- BaF2 (110) with an Ag (111) overlayer: r2SCAN+rVV10 (remark: this method failed a lab check: a work of adhesion's change between two substrates) separation work 0.360 J m⁻², work of adhesion (capped at twice the metal surface energy) 0.365 J m⁻², contact angle 135 deg
- Cr(110) on ZnWO4(010) (wolframite structure): r2SCAN+rVV10 metal–substrate distance 1.27 Å
- BaIn6 [P4/nbm, tetragonal]: DFT (r2SCAN) (remark: +0.09 eV and +0.23 eV on other faces) Ead of H using r²SCAN -0.13 eV
- bilayer As (group 64): r2SCAN+rVV10 (remark: this method failed a lab check: normal stiffness) out-of-plane interlayer force constant per unit area 88.7 GPa/nm
- InAlB2P4 [Pmm2, orthorhombic]: DFT (LDA) formation enthalpy -0.11 eV per atom
- Sr3Te2Se [Immm, orthorhombic]: r2SCAN+rVV10 average volume per atom 34.8 Å³ per atom
- ErCu3O2(SeO3)2Cl [Pmmn, orthorhombic]: r2SCAN+U absolute difference between majority- and minority-spin VBM energies 0.17 eV, absolute difference between majority- and minority-spin CBM energies 1.36 eV
- aluminium sulfide [Imm2, orthorhombic]: WC reciprocal of the direction-averaged inverse hole effective mass 1.107 m_e
- CoPt3Ni4 [Imm2, orthorhombic]: HISS net magnetic moment μ 0.82 Bohr magnetons per atom
- Eu(TeO3)Br [Pnma, orthorhombic]: DFT (r2SCAN) net magnetic moment μ 1.00 Bohr magnetons per atom
- Zn2SeTe [I-42d, tetragonal]: DFT (PBEsol) minimum optical phonon frequency ω_min at the Γ point (imaginary modes negative) 59.36 cm⁻¹
- ZrIr2Ga [I4/mmm, tetragonal]: MACE-MPA-0 (machine-learned potential) average volume per atom 16.0 Å³ per atom
- Re5Ga [Cmmm, orthorhombic]: DFT (PBEsol) minimum optical phonon frequency ω_min at the Γ point (imaginary modes negative) 76.22 cm⁻¹
- C16H10N2OS [P-1, triclinic]: r2SCAN+rVV10 second-order elastic constant C24 3.7 GPa, second-order elastic constant C25 1.0 GPa, second-order elastic constant C26 3.0 GPa, second-order elastic constant C34 2.2 GPa, second-order elastic constant C35 -2.4 GPa, second-order elastic constant C36 -2.4 GPa
- hexagonal close-packed aluminum: hybrid DFT (HSE06) average volume per atom 16.4 Å³ per atom [measured: Al (Fm-3m): volume = 16.60 Å³/atom (diffraction)]
- YAu2Si2 [I4/mmm, tetragonal]: PET-MAD-S 1.6 (machine-learned potential) (remark: without LO-TO splitting) highest optical phonon frequency at Γ 488 cm⁻¹
- YMgAg [P-62m, hexagonal]: DFT (r2SCAN) CIELAB lightness L* 85, CIE 1976 a* coordinate 1, color parameter b* 7, C* 7
- Ta3W2Mo3 [Pmmm, orthorhombic]: DFT (r2SCAN) bulk resistivity times mean free path along the axis where the product is largest 9.07 ×10⁻¹⁶ Ω m²
- VIn3Ga [R-3m, rhombohedral]: MACE-MPA-0 (machine-learned potential) isotropic aggregate VS 2.245 km s⁻¹, Debye temperature from elastic constants 259.6 K
- thulium(III) telluride [Fddd, orthorhombic]: r2SCAN+rVV10 shifted to the HSE06 gap (remark: 4f levels left out) theoretical absorption onset energy minus bandgap 0.99 eV, optical absorption edge at 10 μm⁻¹ (direct transitions only) 2.38 eV, linear absorption coefficient (direct transitions, 589 nm) 1.1 per μm, ideal solar cell efficiency η (thickness L = 0.5 μm, direct absorption) 10.6 %
- Sb3O7F [Cmmm, orthorhombic]: DFT (r2SCAN) Bader partial charge averaged over Sb sites 3.23 e, Bader partial charge averaged over O sites -1.27 e, Bader partial charge averaged over F sites -0.78 e
- orthorhombic lanthanum gallate, v_Ga defect, optimal growth conditions for forming the defect: r2SCAN with HSE06 band edges (remark: further charges may be stable) defect formation enthalpy with the Fermi energy at midgap 0.94 eV
- ZrAg2In [P4mm, tetragonal]: DFT (PBEsol) minimum optical phonon frequency ω_min at the Γ point (imaginary modes negative) 95.29 cm⁻¹
- Zn2GeTe4 [I-42m, tetragonal], CB electrons: r2SCAN + SOC (remark: The undoped crystal's own electrons and holes change the coefficient by 10 μV/K or more up to 10¹⁸ per cm³ at 600 K and up to 10¹⁹ at 900 K, and the second set's often at heavier doping and lower temperature too. Those values hang on the gap, and on giving electrons and holes the same relaxation time. r2SCAN usually makes a gap too narrow. HSE06 gives these bands a gap of 0.88 eV) Seebeck coefficient at room temperature and a carrier concentration of 1e+18 cm⁻³ -402 μV K⁻¹, Seebeck coefficient at room temperature and a carrier concentration of 1e+19 cm⁻³ -212 μV K⁻¹, Seebeck coefficient at room temperature and a carrier concentration of 1e+20 cm⁻³ -82 μV K⁻¹, Seebeck coefficient at room temperature and a carrier concentration of 1e+21 cm⁻³ -33 μV K⁻¹
- MnRh4Ge2 [R-3m, rhombohedral]: DFT (r2SCAN) formation enthalpy -0.53 eV per atom
- Pt4Cu3 [C2/m, monoclinic]: DFT (r2SCAN) Pt 5d contribution to N(EF) in states per eV per Pt atom 0.78, Cu 3d contribution to N(EF) in states per eV per Cu atom 0.25
- Na2HgO2 [I4/mmm, tetragonal], temperature: 600 K: DFT (r2SCAN) lattice thermal conductivity 2.8 W m⁻¹ K⁻¹, isotopically pure lattice thermal conductivity 2.8 W m⁻¹ K⁻¹, lattice contribution to the thermal conductivity with 100 nm grains 2.3 W m⁻¹ K⁻¹, thermal diffusivity due to phonons 1.1 mm²/s, heat capacity at constant volume (Cv) 2.61 MJ/(m³ K), anharmonic linewidth/frequency (heat-capacity-weighted, %) 7.5
- La2MgMnO6 [C2/m]: r2SCAN+U EFG Vzz (La) -8.66 ×10²¹ V/m², EFG asymmetry parameter η at the La site 0.72, La NQCC (absolute value) 43.2 MHz, highest NQR transition frequency for La 8.73 MHz, EFG Vzz (Mg) -0.187 ×10²¹ V/m², EFG asymmetry parameter η at the Mg site 0.66
- amorphous Mg0.6Sr0.4O0.61N0.26/GaN heterojunction: r2SCAN with hybrid band edges (remark: a learned potential made the glass) valence band offset (barrier for holes from GaN into Mg0.6Sr0.4O0.61N0.26) -0.791 eV
- Li7OF5 [Cmcm]: DFT (r2SCAN) hull distance 52 meV/atom, crystal binding energy relative to isolated atoms 4.25 eV per atom, calculated density 2.51 g/cm^3
- Ni2PtAl [I-4m2, tetragonal]: DFT (r2SCAN) EFG Vzz (Al) -0.50 ×10²¹ V/m², EFG asymmetry parameter η at the Al site 0.00, Al NQCC (absolute value) 1.77 MHz, highest NQR transition frequency for Al 0.532 MHz
- Ca2MgBi2 [Cmc21, orthorhombic], CB electrons: HSE06 + SOC Seebeck coefficient at room temperature and a carrier concentration of 1e+18 cm⁻³ -372 μV K⁻¹, Seebeck coefficient at room temperature and a carrier concentration of 1e+19 cm⁻³ -192 μV K⁻¹, Seebeck coefficient at room temperature and a carrier concentration of 1e+20 cm⁻³ -56 μV K⁻¹